Calculated properties

compound	space group	theory	result	experiment
Hf1 Pd3	R-3m	r2SCAN	energy above hull 13 meV/atom; cohesive energy 5.53 eV/atom; states at Fermi level 0.27 per eV per atom; unenhanced Sommerfeld coefficient 2.52 mJ/(mol K²); density 13.08 g/cm³; formation energy with spin-orbit coupling -0.867 eV/atom	Hf1 Pd3 (P63/mmc): formation enthalpy -354 kJ/mol, or -0.9172 eV/atom (powder, direct synthesis calorimetry)
Cu2 Gd3 Ge4	C2/m	r2SCAN	energy above hull 0.0 meV/atom; cohesive energy 4.67 eV/atom; states at Fermi level 0.29 per eV per atom; unenhanced Sommerfeld coefficient 6.03 mJ/(mol K²); density 8.16 g/cm³	-
Cu1 Mg2 Ni2 Sc5	P4/mbm	r2SCAN	energy above hull 15 meV/atom; cohesive energy 3.94 eV/atom; states at Fermi level 0.63 per eV per atom; unenhanced Sommerfeld coefficient 14.8 mJ/(mol K²); density 3.88 g/cm³	-
P1 Sc2 Si1	Cmcm	r2SCAN	energy above hull 16 meV/atom; cohesive energy 5.29 eV/atom; states at Fermi level 0.31 per eV per atom; unenhanced Sommerfeld coefficient 2.92 mJ/(mol K²); density 3.33 g/cm³	-
La1 Ni1 Pt1 Sb2	P4/nmm	r2SCAN	energy above hull 44 meV/atom; cohesive energy 4.73 eV/atom; states at Fermi level 0.34 per eV per atom; unenhanced Sommerfeld coefficient 4.05 mJ/(mol K²); density 9.85 g/cm³; formation energy with spin-orbit coupling -0.842 eV/atom	-
Ba2 Ca1 Pt4 Sb3	P-4m2	r2SCAN+rVV10	energy above hull 69 meV/atom; cohesive energy 4.90 eV/atom; states at Fermi level 0.44 per eV per atom; unenhanced Sommerfeld coefficient 10.4 mJ/(mol K²); density 9.95 g/cm³; formation energy with spin-orbit coupling -0.911 eV/atom	-
B2 Ir5 Sc2 Ti1	P4/mbm	r2SCAN	energy above hull 0.0 meV/atom; cohesive energy 7.05 eV/atom; states at Fermi level 0.24 per eV per atom; unenhanced Sommerfeld coefficient 5.6 mJ/(mol K²); density 13.67 g/cm³; formation energy with spin-orbit coupling -0.955 eV/atom	-
La2 Mg9 Y1	R-3m	r2SCAN	energy above hull 59 meV/atom; cohesive energy 2.36 eV/atom; states at Fermi level 0.75 per eV per atom; unenhanced Sommerfeld coefficient 21.4 mJ/(mol K²); density 3.03 g/cm³	-
Fe1 Te6 Ti3	R-3	r2SCAN	energy above hull 62 meV/atom; cohesive energy 3.92 eV/atom; states at Fermi level 0.37 per eV per atom; unenhanced Sommerfeld coefficient 8.6 mJ/(mol K²); density 6.32 g/cm³; formation energy with spin-orbit coupling -0.676 eV/atom	-
Mg2 Sc1 Zn9	R-3m	r2SCAN	energy above hull 15 meV/atom; cohesive energy 1.93 eV/atom; states at Fermi level 0.36 per eV per atom; unenhanced Sommerfeld coefficient 10.1 mJ/(mol K²); density 5.99 g/cm³	-
Rh2 Zr1	Pnma	r2SCAN	energy above hull 22 meV/atom; cohesive energy 6.33 eV/atom; states at Fermi level 0.53 per eV per atom; unenhanced Sommerfeld coefficient 3.72 mJ/(mol K²); density 10.23 g/cm³	-
Na3 Pu2 S6 Zr1	C2/m	r2SCAN	energy above hull 13 meV/atom; cohesive energy 4.62 eV/atom; states at Fermi level 0.38 per eV per atom; unenhanced Sommerfeld coefficient 10.6 mJ/(mol K²); density 5.15 g/cm³; formation energy with spin-orbit coupling -1.847 eV/atom	-
Y12InAl7	I4/mcm	r2SCAN	energy above hull 0.0 meV/atom; cohesive energy 4.28 eV/atom; states at Fermi level 0.52 per eV per atom; unenhanced Sommerfeld coefficient 24.6 mJ/(mol K²); density 4.24 g/cm³	-
Co1 Ir1 Mg2 P2	Ibam	r2SCAN	energy above hull 114 meV/atom; cohesive energy 4.24 eV/atom; states at Fermi level 0.34 per eV per atom; unenhanced Sommerfeld coefficient 4.86 mJ/(mol K²); density 6.71 g/cm³; formation energy with spin-orbit coupling -0.554 eV/atom	-
Bi1 Cu6 S6	Cm	r2SCAN	energy above hull 56 meV/atom; cohesive energy 3.58 eV/atom; states at Fermi level 0.59 per eV per atom; unenhanced Sommerfeld coefficient 17.9 mJ/(mol K²); density 5.41 g/cm³; formation energy with spin-orbit coupling -0.222 eV/atom	-
Ba8 O18 Pd4 Sc3	Pm-3m	r2SCAN	energy above hull 11 meV/atom; cohesive energy 5.43 eV/atom; states at Fermi level 0.31 per eV per atom; unenhanced Sommerfeld coefficient 24.1 mJ/(mol K²); density 5.92 g/cm³	-
Al6 Co1 Sr1	P4/mmm	r2SCAN	energy above hull 129 meV/atom; cohesive energy 3.75 eV/atom; states at Fermi level 0.40 per eV per atom; unenhanced Sommerfeld coefficient 7.52 mJ/(mol K²); density 3.39 g/cm³	-
Al6 Au1 Ca1	P4/mmm	r2SCAN	energy above hull 18 meV/atom; cohesive energy 3.70 eV/atom; states at Fermi level 0.15 per eV per atom; unenhanced Sommerfeld coefficient 2.88 mJ/(mol K²); density 4.19 g/cm³; formation energy with spin-orbit coupling -0.338 eV/atom	-
Ti1 V1 Zn6	P4/mmm	r2SCAN	energy above hull 0.0 meV/atom; cohesive energy 2.44 eV/atom; states at Fermi level 0.44 per eV per atom; unenhanced Sommerfeld coefficient 8.24 mJ/(mol K²); density 7.15 g/cm³	-
Ta3Fe7NiPt	P3m1	r2SCAN	energy above hull 55 meV/atom; cohesive energy 5.71 eV/atom; states at Fermi level 1.03 per eV per atom; unenhanced Sommerfeld coefficient 29.0 mJ/(mol K²); density 12.55 g/cm³; formation energy with spin-orbit coupling -0.139 eV/atom	-
Al5 Ir1 Y1	P4/mmm	r2SCAN	energy above hull 25 meV/atom; cohesive energy 4.86 eV/atom; states at Fermi level 0.23 per eV per atom; unenhanced Sommerfeld coefficient 3.78 mJ/(mol K²); density 5.46 g/cm³; formation energy with spin-orbit coupling -0.687 eV/atom	-
Hg3ZnSe4	I-42m	r2SCAN+rVV10	energy above hull 24 meV/atom; cohesive energy 2.21 eV/atom; states at Fermi level 0.002 per eV per atom; unenhanced Sommerfeld coefficient 0.048 mJ/(mol K²); density 7.51 g/cm³; formation energy with spin-orbit coupling -0.383 eV/atom	-
Mg1 P2 Pd5 Sr1	P4/mmm	r2SCAN	energy above hull 0.0 meV/atom; cohesive energy 4.23 eV/atom; states at Fermi level 0.26 per eV per atom; unenhanced Sommerfeld coefficient 5.58 mJ/(mol K²); density 7.98 g/cm³	-
Pd1 Ru1 Y2	P4/mmm	r2SCAN	energy above hull 43 meV/atom; cohesive energy 5.28 eV/atom; states at Fermi level 0.46 per eV per atom; unenhanced Sommerfeld coefficient 4.36 mJ/(mol K²); density 7.85 g/cm³	-
Fe3 Nb1 O24 P6	R3	r2SCAN+U	energy above hull 119 meV/atom; states at Fermi level 0.26 per eV per atom; unenhanced Sommerfeld coefficient 21.1 mJ/(mol K²); density 2.99 g/cm³	-
Pd6 Sc5 Zr1	Immm	r2SCAN	energy above hull 20 meV/atom; cohesive energy 5.05 eV/atom; states at Fermi level 0.73 per eV per atom; unenhanced Sommerfeld coefficient 20.6 mJ/(mol K²); density 7.31 g/cm³	-
Ni2PdSi2	P4/mbm	r2SCAN	energy above hull 71 meV/atom; cohesive energy 5.06 eV/atom; states at Fermi level 0.14 per eV per atom; unenhanced Sommerfeld coefficient 1.65 mJ/(mol K²); density 7.82 g/cm³	-
Pt2 Sn1 Ti1	Cmcm	r2SCAN	energy above hull 109 meV/atom; cohesive energy 5.59 eV/atom; states at Fermi level 0.47 per eV per atom; unenhanced Sommerfeld coefficient 4.40 mJ/(mol K²); density 13.19 g/cm³; formation energy with spin-orbit coupling -0.741 eV/atom	-
Mn3 Na3 Ni1 S8	R-3m	r2SCAN	energy above hull 60 meV/atom; cohesive energy 3.69 eV/atom; states at Fermi level 0.38 per eV per atom; unenhanced Sommerfeld coefficient 13.3 mJ/(mol K²); density 3.25 g/cm³	-
Ir1 Pt2 Sc4 Zn1	R-3m	r2SCAN	energy above hull 10 meV/atom; cohesive energy 5.56 eV/atom; states at Fermi level 0.50 per eV per atom; unenhanced Sommerfeld coefficient 9.44 mJ/(mol K²); density 9.79 g/cm³; formation energy with spin-orbit coupling -1.043 eV/atom	-
TiNb6Mo	Cmmm	r2SCAN	energy above hull 19 meV/atom; cohesive energy 6.13 eV/atom; states at Fermi level 1.21 per eV per atom; unenhanced Sommerfeld coefficient 22.80 mJ/(mol K²); density 8.29 g/cm³	-
La3Pd2PtSn3	P-62m	r2SCAN	energy above hull 14 meV/atom; cohesive energy 4.97 eV/atom; states at Fermi level 0.23 per eV per atom; unenhanced Sommerfeld coefficient 4.95 mJ/(mol K²); density 9.08 g/cm³; formation energy with spin-orbit coupling -1.027 eV/atom	-